First-principles data

* orthorhombic LaTaO<sub>4</sub>: DFT-PBEsol lowest ω<sub>opt</sub>(Γ) (< 0 if imaginary) 55.46 cm-1, average ε<sub>∞</sub> 5.151, long-wavelength refractive index n<sub>∞</sub> averaged over polarisation directions 2.270; vs experiment: LaTaO4 (monoclinic P21/c): electronic permittivity = 4.63 (ceramic, 300 K, infrared reflectivity fit)
* orthorhombic ScSi (010)/cubic BeTe (110) interface: r2SCAN+rVV10 with HSE06 band edges (remark: this method failed a lab check: a barrier's change between two metals on one substrate) n-type barrier height 1.26 eV, p-type barrier height 1.12 eV
* TeO<sub>3</sub> (P-42<sub>1</sub>c): DFT (LDA) calculated minimum direct band gap 0.254 eV
* Mn<sub>5</sub>Fe<sub>5</sub>Ga<sub>2</sub> (C2/m): DFT-r2SCAN resistivity–mean free path product along the worst axis 22.9 ×10⁻¹⁶ Ω m², current spin polarization 67 %
* BaSnGe<sub>3</sub>O<sub>9</sub> (P-6c2): DFT-r2SCAN density of states effective mass for electrons 0.39 m0, effective density of states in the conduction band at 300 K 6.2e+18 cm^-3, energy offset of the second conduction band from the first 1.72 eV, effective mass of a hole (m*<sub>h</sub>) 4.9 m0, m<sub>dh</sub>* 9.0 m0, hole effective density of states (Nv) at 300 K 6.8e+20 cm^-3
* scheelite-type ScVO<sub>4</sub>: vdW-DF3-opt1 lowest ω<sub>opt</sub>(Γ) (< 0 if imaginary) 176.1 cm-1
* KH (Fm-3m), Sr substituting for K (Sr<sub>K</sub>): r2SCAN with HSE06 band edges (+/0) level relative to the valence band maximum 4.28 eV, (+/0) level's depth below the conduction band minimum 0.22 eV
* Mn<sub>4</sub>Co<sub>8</sub>Ga<sub>3</sub>Ge (R-3m): r2SCAN+SOC spin magnetization 1.15 T
* Zn<sub>0.75</sub>Mn<sub>0.25</sub>Se (F-43m), random solid solution: DFT-r2SCAN mixing enthalpy 9.6 meV atom⁻¹, mixing enthalpy interaction parameter 0.103 eV per shared site, mass per unit volume 5.04 g/cm3
* Pd6AuBi3 (C2/m): DFT-r2SCAN N(E<sub>F</sub>) including spin-orbit coupling 0.57 per eV per atom
* Sr<sub>2</sub>Sn<sub>2</sub>N (P2<sub>1</sub>/m): r2SCAN+rVV10 (remark: metallic, and in good metals electrons carry most of the heat) bulk modulus divided by modulus of rigidity 1.99, longitudinal sound velocity 3.79 km s⁻¹, transverse sound velocity 2.08 km s⁻¹, v<sub>m</sub> 2.32 km s⁻¹, θ<sub>Debye</sub> 229 K, minimum lattice contribution to the thermal conductivity 0.49 W/(m·K)
* MgV<sub>2</sub>Co<sub>3</sub>Sb<sub>3</sub> (Cc): DFT-r2SCAN modulus of rigidity 78.2 GPa, Young's modulus E 198 GPa, Poisson's ratio 0.27, mass per unit volume 7.52 g/cm3, bulk modulus 144 GPa, universal anisotropy index A^U 0.05
* PrOBr (P4/nmm), Mg substituting for Pr (Mg<sub>Pr</sub>), growth conditions most conducive to defect formation: r2SCAN+rVV10 with HSE06 band edges energy of defect formation with the Fermi level at the gap centre 0.96 eV
* TbGa<sub>2</sub> (P6/mmm), migration of the Ga vacancy, path: the easiest: r2SCAN on a learned potential's paths migration energy barrier 0.48 eV
* Hg6Si2O7 (C2/m): GW (G₀W₀@r2SCAN) calculated minimum vertical gap between the valence and conduction bands 3.19 eV, quasiparticle residue at the top of the valence band 0.78, QP renormalization factor Z<sub>CBM</sub> 0.80, calculated smallest direct gap including spin–orbit coupling (SOC) 3.21 eV
* Ba<sub>2</sub>AgO<sub>2</sub>Cl (R-3m): AFQMC on cohesion (against r2SCAN+rVV10) AFQMC correction to the cohesive energy -0.22 eV per atom
* CsLaGe (Pnma): DFT-r2SCAN mass per unit volume 5.20 g/cm3, cohesion energy 3.27 eV per atom
* GeSCl<sub>2</sub> (Pnna): r2SCAN+SOC energy separation of the spin-split valence bands 0.00 meV, valence-band spin-splitting constant 0.00 eV Å, spin-splitting energy ΔE (CB) 0.00 meV, spin-splitting coefficient α for conduction electrons 0.00 eV Å
* TiCoPdGa (F-43m): DFT-r2SCAN Drude plasma frequency 3.10 eV, Fermi-surface rms average of v<sub>F</sub> 3.68 ×10⁵ m/s, λ × ρ<sub>0</sub> 19.1 ×10⁻¹⁶ Ω m²
* Hf2SnN (R3m): r2SCAN+D3(BJ) calculated E<sub>gap</sub> 0.00 eV
* Ba2MnInS5 (Cmc21): r2SCAN+rVV10 5p-projected electron count per Ba site in the occupied bands 6.0, occupied Ba 5p band centre relative to the VBM -11.94 eV, 3d-projected electron count per Mn site in the occupied bands 5.3, occupied Mn 3d band centre relative to the VBM -2.71 eV, 5s-projected electron count per In site in the occupied bands 0.9, occupied In 5s band centre relative to the VBM -6.03 eV
* CaNi2In5 (Immm): DFT-r2SCAN imaginary dielectric function ε<sub>2</sub> (interband only) at 0.5 eV 36, imaginary dielectric function ε<sub>2</sub> (interband only) at 0.75 eV 43, imaginary dielectric function ε<sub>2</sub> (interband only) at 1 eV 48, imaginary dielectric function ε<sub>2</sub> (interband only) at 1.25 eV 36, imaginary dielectric function ε<sub>2</sub> (interband only) at 1.5 eV 29, imaginary dielectric function ε<sub>2</sub> (interband only) at 2 eV 18
* Ti<sub>5</sub>Sb<sub>3</sub>Se (P6<sub>3</sub>/mcm): DFT-r2SCAN resistivity–mean free path product along the worst axis 23.0 ×10⁻¹⁶ Ω m², current spin polarization 7 %
* K<sub>3</sub>CeY<sub>2</sub>Se<sub>6</sub> (C2/m), evaluated at temperature T = 300 K: r2SCAN+rVV10 median speed of heat-carrying phonons along the lowest-κ direction 0.94 km s⁻¹, τ<sub>median</sub> of heat carriers along the axis of smallest κ 10 ps
* BaSrCa<sub>2</sub>Rh (P4/mmm): DFT-r2SCAN imaginary dielectric function ε<sub>2</sub> (interband only) at 0.5 eV 36, imaginary dielectric function ε<sub>2</sub> (interband only) at 0.75 eV 25, imaginary dielectric function ε<sub>2</sub> (interband only) at 1 eV 19, imaginary dielectric function ε<sub>2</sub> (interband only) at 1.25 eV 18, imaginary dielectric function ε<sub>2</sub> (interband only) at 1.5 eV 13, imaginary dielectric function ε<sub>2</sub> (interband only) at 2 eV 11
* Sr<sub>2</sub>Ca (Cmcm): DFT-r2SCAN local magnetic moment on Ca 0.05 μB
* MoGeSi (I4mm): DFT-HSE06 calculated E<sub>gap</sub> 0.00 eV
* LaBi<sub>3</sub>Ge<sub>3</sub>Se<sub>9</sub>S<sub>3</sub> (R3c), temperature: 450: DFT-r2SCAN lattice thermal conductivity along the most conductive direction at 450 K (BTE, r2SCAN) 0.28 W/(m·K), average LTC at 450 K excluding isotope scattering, from r2SCAN Boltzmann transport calculations 0.27 W/(m·K), relative weight of four-phonon processes in the scattering of heat-conducting phonons at 450 K (r2SCAN Boltzmann transport) 25.0 %, thermal-conductivity-weighted median phonon mean free path at 450 K from r2SCAN BTE calculations 4.9 nm, κ<sub>L</sub> along a at 450 K (BTE, r2SCAN) 0.26 W/(m·K), r2SCAN lattice thermal conductivity κ<sub>L</sub> in the b direction at 450 K from the phonon Boltzmann equation 0.26 W/(m·K)
* MgNiB<sub>4</sub> (Cmmm): DFT-r2SCAN stiffness matrix element C<sub>11</sub> 488 GPa, stiffness matrix element C<sub>12</sub> 89.6 GPa, stiffness matrix element C<sub>13</sub> 75.9 GPa, stiffness matrix element C<sub>22</sub> 453 GPa, stiffness matrix element C<sub>23</sub> 94.6 GPa, stiffness matrix element C<sub>33</sub> 312 GPa
* BaFeGe2 (C2/m): DFT-r2SCAN partial DOS of Ba 5d states at E<sub>F</sub> per eV and Ba atom 0.30, partial DOS of Fe 3d states at E<sub>F</sub> per eV and Fe atom 0.69, partial DOS of Ge 4s states at E<sub>F</sub> per eV and Ge atom 0.039, partial DOS of Ge 4p states at E<sub>F</sub> per eV and Ge atom 0.30
* Au<sub>6</sub>InAl<sub>3</sub> (P2<sub>1</sub>/m): DFT-r2SCAN electric field gradient V<sub>zz</sub> at In 7.30 ×10²¹ V/m², In quadrupolar asymmetry parameter η<sub>Q</sub> 0.80, magnitude of the In quadrupole coupling constant 136 MHz, highest zero-field quadrupole resonance frequency of the In nuclei 21.5 MHz
* LuPdIn (P-62m): DFT-r2SCAN imaginary dielectric function ε<sub>2</sub> (interband only) at 3 eV 9.5, imaginary dielectric function ε<sub>2</sub> (interband only) at 5 eV 6.9